Computed values

- hexagonal close-packed Re: PET-OMAD-S (machine-learned potential) V/N 15 A^3/atom; vs experiment: volume = 14.71 Å³/atom (diffraction)
- petedunnite (CaZnSi2O6) [C2/c]: r²SCAN V/N 11 A^3/atom; vs experiment: volume = 11.18 Å³/atom (diffraction)
- tetragonal Hf$_2$SiGeS$_2$ [P$\bar{4}$m2]: DFT-LDA V/N 16 A^3/atom
- Ba2Mn(HPO4)2(H2PO4)2 [P21/c]: r2SCAN+U+rVV10 V/N 11 A^3/atom; vs experiment: volume = 11.32 Å³/atom (173 K, diffraction)
- Ba3Ag2Zn2Sb4 [P-3m1]: r2SCAN+rVV10 V/N 30 A^3/atom
- rhombohedral GaBAs$_2$ [R3m]: revPBE V/N 19 A^3/atom
- orthorhombic HfMo$_2$B$_3$ [Cmcm]: r²SCAN V/N 11 A^3/atom
- CdZnTe2 [Pna21]: r²SCAN V/N 32 A^3/atom